Simulation summary

Formula & Space group & Case & Functional & Result & lab value \\
\hline
zinc blende GaAs & - & at a pressure of 8 GPa & PBEsol & mean linear expansion coefficient α at 300 K 2.466 ×10⁻⁶ K⁻¹; Grüneisen γ(300 K) 0.422; isobaric heat capacity at 300 K 45.72 J/(mol K); entropy (298.15 K) 63.66 J/(mol K) & GaAs (F-43m) at ambient pressure: Grüneisen parameter 0.75 (high-temperature value, thermal expansion), standard entropy 15.34 cal/(mol K) (single crystal, 298 K); GaAs (zincblende, F-43m) at ambient pressure: linear thermal expansion coefficient 5.74 10⁻⁶/K (293 K), heat capacity 50.6 J/(mol K) (300 K) \\
Sm$_{2}$Au$_{2}$Cd & P4/mbm, tetragonal & - & PBEsol, harmonic, at constant volume & constant-volume heat capacity at 298 K (PBEsol, harmonic approximation) 123.0 J/(mol K) & - \\
Na$_{2}$O & Fm$\bar{3}$m, cubic & at a pressure of 7.5 GPa & PET-OMAD-S (machine-learned potential) & lowest zone-center optical phonon frequency (negative if imaginary) 278.4 cm⁻¹; mean linear expansion coefficient α at 300 K 18.44 ×10⁻⁶ K⁻¹; Grüneisen γ(300 K) 1.524; isobaric heat capacity at 300 K 65.85 J/(mol K); entropy (298.15 K) 65.22 J/(mol K) & Na2O (C1 type, Fm-3m) at ambient pressure: heat capacity 68.2 J/(mol K) (298 K); Na2O (Fm-3m) at ambient pressure: standard entropy 72.8 J/(mol K) (298 K) \\
VFe2Ga & Fm-3m & - & PBEsol & lowest zone-center optical phonon frequency (negative if imaginary) 217.2 cm⁻¹; mean linear expansion coefficient α at 300 K 8.155 ×10⁻⁶ K⁻¹; Grüneisen γ(300 K) 1.829; isobaric heat capacity at 300 K 91.08 J/(mol K); entropy (298.15 K) 96.76 J/(mol K) & - \\
PbBr2 & I41/amd & temperature: 300 & PET-OMAD, anharmonic (SCPH), at 300 K (on a structure that the potential relaxed and DFT didn't) & equilibrium volume at 300 K (SCPH, MLIP) 40.16 A^3/atom; vibrational entropy at 300 K from SCPH with a machine-learning potential 170.1 J/(mol K) & PbBr2 (Pnma): volume 30.34 Å³/atom (diffraction), standard entropy 162 J/(mol K) (298 K) \\
2H-CuScO$_{2}$ & - & - & PBEsol & lowest zone-center optical phonon frequency (negative if imaginary) 51.87 cm⁻¹; mean linear expansion coefficient α at 300 K 2.443 ×10⁻⁶ K⁻¹; linear thermal expansion coefficient perpendicular to the c axis at 300 K 5.619 ×10⁻⁶ K⁻¹; linear thermal expansivity along c at 300 K -3.910 ×10⁻⁶ K⁻¹; Grüneisen γ(300 K) 0.397; isobaric heat capacity at 300 K 78.76 J/(mol K) & - \\
Rb$_{4}$BaSrAg$_{2}$ & P3m1, trigonal & - & a learned potential, harmonic, on a structure that the potential relaxed and DFT didn't & upper-to-lower edge frequency ratio of the lowest phonon band gap (machine-learning potential, 1 if no gap) 1.07; zero-point vibrational energy (ZPVE) from a machine-learning interatomic potential 11.1 meV per atom; vibrational entropy at 298 K from a machine-learning potential 480.8 J/(mol K) & - \\
Cu3Au-type PtCu$_{3}$ & - & at a pressure of 3 GPa & PBEsol & lowest zone-center optical phonon frequency (negative if imaginary) 147.6 cm⁻¹; mean linear expansion coefficient α at 300 K 10.54 ×10⁻⁶ K⁻¹; Grüneisen γ(300 K) 2.059; isobaric heat capacity at 300 K 97.16 J/(mol K); entropy (298.15 K) 132.32 J/(mol K) & - \\
MgPtSi & Pnma, orthorhombic & - & PET-MAD, harmonic (on a structure that the potential relaxed and DFT didn't) & upper-to-lower edge frequency ratio of the lowest phonon band gap (machine-learning potential, 1 if no gap) 1.2; zero-point vibrational energy (ZPVE) from a machine-learning interatomic potential 37.3 meV per atom; vibrational entropy at 298 K from a machine-learning potential 93.9 J/(mol K); harmonic phonon heat capacity at 298 K calculated with a machine-learned potential 68.1 J/(mol K) & - \\
D022 VAl$_{3}$ & I4/mmm, tetragonal & - & PBEsol & entropy (298.15 K) 83.08 J/(mol K) & - \\
alpha2-Ti$_{3}$Al & - & at a pressure of 3 GPa & PET-OMAD-S (machine-learned potential) & entropy (298.15 K) 101.04 J/(mol K) & - \\
Tl3BiTe3 & R3c & - & a learned potential, quasi-harmonic to first order, at constant pressure, on a structure that the potential relaxed and DFT didn't & molar heat capacity C$_{p}$ at 300 K using a machine-learning force field 177.1 J/(mol K) & - \\
Cr(SO$_{4}$)F & C2/c, monoclinic & - & a learned potential, harmonic, on a structure that the potential relaxed and DFT didn't & upper-to-lower edge frequency ratio of the lowest phonon band gap (machine-learning potential, 1 if no gap) 1.07; zero-point vibrational energy (ZPVE) from a machine-learning interatomic potential 94.9 meV per atom; vibrational entropy at 298 K from a machine-learning potential 107.1 J/(mol K) & - \\
InB$_{3}$N$_{4}$ & P$\bar{4}$3m, cubic & - & PBEsol & mean linear expansion coefficient α at 300 K 4.721 ×10⁻⁶ K⁻¹; Grüneisen γ(300 K) 1.377; isobaric heat capacity at 300 K 110.56 J/(mol K); entropy (298.15 K) 76.848 J/(mol K) & - \\
DyPtGe & Pnma, orthorhombic & - & PBEsol, harmonic & vibrational entropy at 298 K (PBEsol) 122.1 J/(mol K); minimum phonon wavenumber over wave vectors that double the unit cell (DFT-PBEsol, negative when imaginary) 45 cm⁻¹; ω$_{max}$(Γ) (PBEsol, no NAC) 233 cm⁻¹; PBEsol mean phonon frequency ⟨ω⟩ 124 cm⁻¹; harmonic ZPVE at the GGA-PBEsol level 23.0 meV per atom; PBEsol first phonon gap edge ratio (upper/lower, 1 if gapless) 1.22 & - \\
LiAgI$_{2}$ & P4/mmm, tetragonal & temperature: 300 & self-consistent phonons (a learned potential corrected by r2SCAN, on DFT's structure as the potential relaxed it when warm) & vibrational entropy at 300 K by SCPH in a potential corrected to r2SCAN 200.4 J/(mol K); lowest temperature of dynamical stability from SCPH with an r2SCAN-corrected MLIP 0.0 K & - \\
wurtzite ZnS & - & at a pressure of 7.5 GPa & PBEsol & entropy (298.15 K) 56.76 J/(mol K) & ZnS (sphalerite, F-43m) at ambient pressure: standard entropy 57.74 J/(mol K) (298 K) \\
Pd3HgH & Pm-3m & - & PET-OMAD, quasi-harmonic to first order, at constant pressure, on a structure that the potential relaxed and DFT didn't & molar heat capacity C$_{p}$ at 300 K using a machine-learning force field 115.0 J/(mol K) & - \\
Nb2Sn & Cmcm & element: Sn & PBEsol, harmonic & PBEsol first phonon gap edge ratio (upper/lower, 1 if gapless) 1; harmonic ZPVE at the GGA-PBEsol level 30.1 meV per atom; vibrational entropy at 298 K (PBEsol) 99.3 J/(mol K); phonon band centre of the Sn sublattice (DFT-PBEsol) 149 cm⁻¹; PBEsol average force constant of tin 171 N/m; one-dimensional root mean square displacement of tin atoms at 0 K (PBEsol) 0.033 Å & - \\
rock salt CdO & - & - & PBEsol & mean linear expansion coefficient α at 300 K 12.79 ×10⁻⁶ K⁻¹; Grüneisen γ(300 K) 1.971; isobaric heat capacity at 300 K 45.72 J/(mol K); entropy (298.15 K) 57.00 J/(mol K) & linear thermal expansion coefficient 14 10⁻⁶/K (300 K, handbook value), heat capacity 43.43 J/(mol K) (B1, 298 K), standard entropy 54.8 J/(mol K) (fcc, 298 K) \\
HfGeO4 & I41md & - & PBEsol & average high-frequency dielectric constant 4.772; mean linear expansion coefficient α at 300 K 4.308 ×10⁻⁶ K⁻¹; Grüneisen γ(300 K) 0.975; isobaric heat capacity at 300 K 112.56 J/(mol K); entropy (298.15 K) 111.54 J/(mol K); zero-frequency electronic refractive index (directional average) 2.184 & - \\
TlPaO$_{4}$ & R$\bar{3}$m, rhombohedral & - & PBEsol, harmonic, at constant volume & constant-volume heat capacity at 298 K (PBEsol, harmonic approximation) 124.8 J/(mol K) & - \\
YZn$_{2}$ & Imma, orthorhombic & - & PBEsol, quasi-harmonic to first order, at constant pressure, with the electrons' part, if any & C$_{p}$ at 300 K (PBEsol) 75.3 J/(mol K) & - \\
Mg$_{4}$AgAu$_{3}$ & Im$\bar{3}$m, cubic & - & PET-OMAD-S (machine-learned potential) & mean linear expansion coefficient α at 300 K 21.36 ×10⁻⁶ K⁻¹; Grüneisen γ(300 K) 2.293; isobaric heat capacity at 300 K 197.20 J/(mol K); entropy (298.15 K) 315.28 J/(mol K) & - \\
L12 LaPd3 & Pm-3m & - & PBEsol with the coupling to phonons & Sommerfeld coefficient 2.46 mJ/(mol K²) & Sommerfeld coefficient 0.28 mJ/(mol K²) (polycrystal, low-temperature specific heat) \\
KBaP & P$\bar{6}$2m, hexagonal & - & a learned potential, quasi-harmonic to first order, at constant pressure, on a structure that the potential relaxed and DFT didn't & molar heat capacity C$_{p}$ at 300 K using a machine-learning force field 74.4 J/(mol K) & - \\
La$_{3}$In$_{4}$Ge & I4/mcm, tetragonal & - & PBEsol, quasi-harmonic to first order, at constant pressure, with the electrons' part, if any & C$_{p}$ at 300 K (PBEsol) 202.4 J/(mol K) & - \\
Fr$_{2}$Ac$_{3}$SbPo$_{4}$ & R$\bar{3}$m, rhombohedral & - & r2SCAN+rVV10, harmonic & ω$_{upper}$/ω$_{lower}$ of the lowest phonon gap (r2SCAN, 1 if none) 1; ZPVE (r²SCAN) 12.3 meV per atom; DFT (r2SCAN) vibrational entropy at T = 298 K 559 J/(mol K) & - \\
ThRuSi$_{3}$ & I4mm, tetragonal & - & r2SCAN, quasi-harmonic to first order, at constant pressure, with the electrons' part, if any & heat capacity at constant pressure at 300 K (r2SCAN) 114.0 J/(mol K) & - \\
A15 Ta$_{3}$Au & - & - & PBEsol & lowest zone-center optical phonon frequency (negative if imaginary) 77.40 cm⁻¹; mean linear expansion coefficient α at 300 K 7.364 ×10⁻⁶ K⁻¹; Grüneisen γ(300 K) 2.031; isobaric heat capacity at 300 K 101.72 J/(mol K); entropy (298.15 K) 169.76 J/(mol K) & - \\
Ti$_{3}$N$_{4}$ & C2/m, monoclinic & - & a learned potential, harmonic, on a structure that the potential relaxed and DFT didn't & upper-to-lower edge frequency ratio of the lowest phonon band gap (machine-learning potential, 1 if no gap) 1; zero-point vibrational energy (ZPVE) from a machine-learning interatomic potential 78.9 meV per atom; vibrational entropy at 298 K from a machine-learning potential 100.8 J/(mol K) & - \\
GaAlCl$_{6}$ & P312, trigonal & - & r2SCAN+rVV10, harmonic, at constant volume & harmonic vibrational heat capacity at 298 K calculated with r2SCAN 180.8 J/(mol K) & - \\